tetragonal In2CuPS2 (space group I-4m2) by r2SCAN + SOC (remark: The undoped crystal's own electrons and holes change the coefficient by 10 μV/K or more up to 10¹⁸ per cm³ at 300 K, up to 10¹⁹ at 600 K and up to 10²⁰ at 900 K, and the second set's often at heavier doping and lower temperature too. Those values, of which some even have their sign reversed, hang on the gap, and on giving electrons and holes the same relaxation time. r2SCAN usually makes a gap too narrow. HSE06 gives these bands a gap of 0.97 eV) -> undoped conductivity over relaxation time (300 K) 0.026 ×10¹⁸ per Ω m s, undoped conductivity over relaxation time (600 K) 0.51 ×10¹⁸ per Ω m s, undoped conductivity over relaxation time (900 K) 1.7 ×10¹⁸ per Ω m s
ThSe2 (space group Pnma), (001) surface by r2SCAN+rVV10 -> surface energy 0.8 J/m²
triclinic C10H10Au2Cl2N2O2 (space group P-1) by r2SCAN+D3(BJ) -> volume 13 Å³ per atom; vs observed: volume = 12.81 Å³/atom (150 K, diffraction)
cubic Rb3AuO(110) covered by bct In(110) by r2SCAN+rVV10 (remark: this method failed a lab check: work of separation) -> work of separation 0.750 J/m²
orthorhombic In2O3(312) slab (space group Ima2) by r²SCAN -> surface energy 1.2 J/m²
CaAgGa2Al2 (space group P-3m1) by r²SCAN -> electrons per atom (filled shells, Ag 4d) 9.8, band centre from the Fermi level (filled shells, Ag 4d) -5.55 eV, electrons per atom (filled shells, Ga 4s) 1.2, band centre from the Fermi level (filled shells, Ga 4s) -6.39 eV, electrons per atom (filled shells, Ga 4p) 2.6, band centre from the Fermi level (filled shells, Ga 4p) -2.94 eV
orthorhombic In2GeS4 (space group Pnma), S on the In site (S_In), on the 4c site with fractional coordinates (0.07, 0.25, 0.1) by r2SCAN with HSE06 band edges (remark: further charges may be stable) -> zero phonon line (electron capture at charge +1) 0.70 eV, relaxation energy (electron capture at charge +1) 0.86 eV, mean phonon energy (electron capture at charge +1) 16 meV, lower bound on the Huang Rhys factor (electron capture at charge +1) 55.1, classical barrier to nonradiative capture (electron capture at charge +1) 0.01 eV
Cs4Au2BiSb (space group Amm2), at 300 K by r2SCAN+rVV10 -> lattice thermal conductivity (a) 0.35 W/(m K), lattice thermal conductivity (b) 0.48 W/(m K), lattice thermal conductivity (c) 0.33 W/(m K)
orthorhombic CdTl2KCl5 (space group Immm) by r2SCAN + SOC -> valence spin splitting 0.00 meV, valence spin splitting coefficient α 0.00 eV Å, conduction spin splitting 0.00 meV, conduction spin splitting coefficient α 0.00 eV Å
monoclinic GaAcSe3 (space group C2/m) by r2SCAN+rVV10 -> volume 28 Å³ per atom
orthorhombic ordered Zr0.5Ti0.5TaB2 (space group Pmm2) by r²SCAN -> density of states within about 0.2 eV of the Fermi level 0.349 states/eV per atom
NiPtAg2 (space group P4mm) by r²SCAN -> computed band gap with spin-orbit coupling 0.00 eV